Compound; Space group; Case; measured; Method; Result
TiCa2O4; #61; manganese on the titanium site; -; r2SCAN, against HSE06's band edges; "defect donor level below the conduction band edge 3.23 eV; defect acceptor level above the valence band edge 3.35 eV"
AlGaAg2; #25; -; -; r²SCAN; "width of the photon-energy range with hyperbolic dispersion 0.00 eV; average imaginary part of the interband relative permittivity (800–2500 nm) 56"
ScCrBr6; P-31c; -; -; r2SCAN+U+rVV10; electron effective mass 20.00 m_e
indium monosulfide (InS); #194; 600 K; -; r2SCAN+rVV10; "a-axis lattice thermal conductivity of a single 100 nm grain 4.1 W/(m K); lattice contribution to the thermal conductivity along b within one grain of size 100 nm 4.1 W/(m K); intragranular κ_lat along the c axis (grain size 100 nm) 0.60 W/(m K)"
In5MgLa2; #139; -; -; r²SCAN; "N_5d(EF) of La in states/(eV·La atom) 0.77; N_4f(EF) of La in states/(eV·La atom) 0.10; N_5s(EF) of In in states/(eV·In atom) 0.068; N_5p(EF) of In in states/(eV·In atom) 0.30"
NiLa3Cl3; #221; -; -; r2SCAN+rVV10; formation energy from the elements -1.72 eV per atom
Y4Te3Se4; #12; -; -; TM; formation energy from the elements -1.65 eV per atom
HfBi2SrO6; #146; -; -; r2SCAN shifted to the HSE06 gap; "photon energy hν at the 1 per micron onset of direct absorption 4.25 eV; calculated onset–gap separation (E_onset − E_gap) 0.08 eV; photon energy hν at the 10 per micron onset of direct absorption 4.30 eV; α_dir(589 nm) 0.00 per μm; ideal solar cell efficiency for a 0.5 μm thick absorber with direct absorption only 0.0 %"
titanium monocarbide (TiC); #194; P = 6 GPa; TiC (Fm-3m) at ambient pressure: volume 10.13 Å³/atom (diffraction); SCAN; atomic volume 10.5 A^3/atom
In3IrNa; #65; -; -; r²SCAN; "dNN(Ir–In) 2.61 Å; dNN(Na–Ir) 3.13 Å"
Bi3Ca7O2; #139; -; -; PBEsol; "c33 40.52 GPa; c44 27.05 GPa; ν (Hill average) 0.274; longitudinal sound speed in the polycrystalline material 3.763 km/s; transverse sound velocity vt of the polycrystalline aggregate 2.099 km/s; ΘD (elastic) 239.4 K"
C6H8Cl2N2O2Zn; #7; -; -; r2SCAN+rVV10; "single-crystal elastic constant C11 35.2 GPa; single-crystal elastic constant C12 9.8 GPa; single-crystal elastic constant C13 18.9 GPa; single-crystal elastic constant C22 21.4 GPa; single-crystal elastic constant C23 9.6 GPa; single-crystal elastic constant C33 29.7 GPa"